First-principles data

Pm-3m LiTl(110) on Fm-3m CeO2(111)
functional: r2SCAN+rVV10
shortest film–substrate distance: 1.83 Å
interfacial dipole energy: -0.77 eV

Fr2TiS3 (space group Cmcm)
functional: r2SCAN+rVV10 shifted to the HSE06 gap
refractive index in the long-wavelength limit: 2.24
ε∞: 5.04
index of refraction at 589 nm: 2.53
optical birefringence (λ → ∞): 0.228
birefringence Δn at 589 nm: 0.649
energy at which direct absorption first reaches 1 per micrometre: 2.28 eV

Ti3FePd2Al3 intermetallic (space group P-62m, #189)
functional: r²SCAN
density of states at the Fermi level: 0.46 per eV per atom

strontium silver oxide (SrAgO2) (space group P4/mmm, #123), +1.6% [001] uniaxial strain
functional: BEEF-vdW
lowest Γ-point phonon frequency excluding acoustic modes (imaginary reported as negative): 55.12 cm-1

InNb3(PO4)6 (space group R3, #146)
functional: r²SCAN
remark: without LO-TO splitting
maximum zone-center phonon frequency (no LO-TO splitting): 1285 cm-1

Ba2InGe (space group P21/m)
functional: r²SCAN
elastic modulus c11: 45.6 GPa
elastic modulus c12: 13.4 GPa
elastic modulus c13: 18.0 GPa
elastic modulus c22: 59.5 GPa
elastic modulus c23: 17.5 GPa
elastic modulus c33: 52.7 GPa

MgxZn1−xSiP2 (x = 0.75) (space group I-42d, #122), random solid solution
functional: HSE
theoretical electronic band gap: 2.01 eV

ordered W0.5Mo0.5Te0.5Se1.5 (space group P-6m2, #187)
functional: r2SCAN+rVV10
ΔE_hull: 26 meV atom⁻¹
crystal binding energy relative to isolated atoms: 4.72 eV atom⁻¹
ρ_calc: 8.17 g/cm3
spin-orbit-corrected formation energy per atom: -0.532 eV atom⁻¹

Ca3AlN3 (space group P21/c)
functional: r²SCAN
dω_max/dP: 6.9 cm-1/GPa
Grüneisen parameter of the highest-frequency mode: 1.00
lowest mode Grüneisen constant from 50 cm-1 upwards: 0.1
bulk modulus B: 102 GPa

ordered PbCdS1.5Te0.5 (space group R3m, #160)
functional: GGA-PBEsol
remark: doubtful
mean clamped-ion dielectric constant: 8.453
long-wavelength refractive index n∞ averaged over polarisation directions: 2.907

Nb10ZnAl4 intermetallic (space group P2/m, #10)
functional: r²SCAN
average energy of a set of vacancies: 2.78 eV

Mg4CoV3P16O48 (space group P1, #1)
functional: r2SCAN+U
compression modulus: 67 GPa

CaOBr2 (space group Cm, #8)
functional: r²SCAN
hole effective mass along b: 0.80 m0
hole mass mh at 13 degrees from [101]: 1.2 m0
hole mass mh at 14 degrees from [10−1]: 12 m0

Fm-3m CoO (100) on Fm-3m NiO (100)
functional: r2SCAN+rVV10
work of separation per unit area: 2.36 J/m2
shortest film–substrate distance: 2.11 Å
interfacial dipole energy: -0.243 eV

strontium manganese oxide (Sr2Mn2O5) (space group Pbam, #55)
functional: r2SCAN+U
cell volume per atom: 12.6 Å³ per atom
measured: volume = 12.58 Å³/atom (diffraction)

manganese scandium chromium telluride (MnScCr2Te6) (space group P-31m, #162)
functional: r2SCAN with spin-orbit coupling in second variation
orbital contribution μL to the moment of the most magnetic atom in r²SCAN: 0.035 μ_B

yttrium manganese gallium sulfide (Y3MnGaS7) (space group P63, #173)
functional: r²SCAN
n(S 3p) per atom summed over filled states: 4.8
S 3p-band center vs. VBM (occupied states): -2.85 eV

K3I2Br(10-11) (space group P-3m1, #164)
functional: r²SCAN
specific surface energy: 0.19 J/m2

Nb4Ni5Sn5 intermetallic (space group I-4, #82)
functional: r²SCAN
Vzz(Nb): 1.80 ×10²¹ V/m²
asymmetry parameter η of the Nb EFG tensor: 0.67
unsigned quadrupole coupling constant (QCC) of Nb: 13.9 MHz
highest nuclear quadrupole resonance frequency of niobium: 2.23 MHz

RhCu3Al6 intermetallic (space group P3m1, #156), gallium-on-aluminum substitution (Ga_Al) (site 1 of 6), 1-in-18 replacement
functional: OFR2
remark: doubtful: it includes the strain energy of another functional's geometry
ΔE_sub: 0.24 eV

C20H28NiS6 (space group P-1)
functional: r2SCAN+rVV10
effective hole mass along a direction 3° from the a axis: 1.3 m0
effective mass of holes at 3° to the ac-plane normal: 27 m0

Fe2HBr6 (space group P-1)
functional: r2SCAN+U+rVV10 shifted to the HSE06 gap
refractive index in the long-wavelength limit: 1.98
ε∞: 3.92
index of refraction at 589 nm: 2.22
optical birefringence (λ → ∞): 0.185
birefringence Δn at 589 nm: 0.269
energy at which direct absorption first reaches 1 per micrometre: 2.19 eV

amorphous La2Si2O7, holes trapped by the film itself, mean over sites
functional: r²SCAN
remark: the same calculation in HSE06 failed its lab check; a learned potential made the glass
(+2/+1) defect level above the top of the valence band: 0.86 eV
(+1/0) defect level above the top of the valence band: 0.32 eV
(+2/0) defect level above the top of the valence band: 0.59 eV

Ni0.5Mg0.5PdF6 (space group R-3), random alloy
functional: r2SCAN+U
heat of mixing: 0.3 meV atom⁻¹
symmetric Margules parameter W: 0.011 eV per shared site
net spin magnetic moment per atom: 0.13 μB per atom
ρ_calc: 4.59 g/cm3
relative volume deviation from Vegard's law: -0.1 %

LiZrSe2 (space group P-3m1)
functional: r²SCAN
resistivity × MFP, worst axis: 92.2 ×10⁻¹⁶ Ω m²

Sc6C2PSe3 (space group C2/m, #12)
functional: r²SCAN
free-carrier plasma frequency: 2.91 eV
Fermi velocity vF (rms): 5.34 ×10⁵ m/s
resistivity–mean free path product (ρλ): 31.8 ×10⁻¹⁶ Ω m²
lowest plasma frequency ωp: 2.33 eV
ħω_p (max): 3.39 eV
resistivity × MFP along the best axis: 24.6 ×10⁻¹⁶ Ω m²

MnCo2 intermetallic (space group Cmcm, #63)
functional: r²SCAN
Vzz(Mn): 0.60 ×10²¹ V/m²
asymmetry parameter η of the Mn EFG tensor: 0.10
unsigned quadrupole coupling constant (QCC) of Mn: 4.76 MHz
highest nuclear quadrupole resonance frequency of manganese: 1.43 MHz

Ra8Hg4Sn3Bi (space group Pm-3m)
functional: r²SCAN
G: 14 GPa
elastic modulus: 34 GPa

iridium platinum germanide (IrPt3Ge4) (space group Pm, #6)
functional: r²SCAN
cell volume per atom: 16.1 Å³ per atom

AgVO3 (silver vanadium trioxide) (space group P21/m, #11)
functional: r²SCAN
elastic modulus c44: 6.6 GPa
elastic modulus c55: 4.4 GPa
elastic modulus c66: 13.8 GPa
elastic modulus c15: -6.1 GPa
elastic modulus c25: -3.8 GPa
elastic modulus c35: -1.6 GPa

HgGeTe (space group P3m1), Ga substituting for Hg, 25% Ga
functional: LDA
near-Fermi-level density of states (DOS, window half-width ≈ 0.4 eV): 0.345 states/eV per atom

manganese iron germanide (Mn4FeGe3) (space group P-31m, #162)
functional: r²SCAN
net spin moment: 1.88 μB per atom
measured: Mn0.8Fe0.2Ge0.6 (alloy, P63/mcm): saturation moment per atom = 1.312 μB (Sucksmith balance)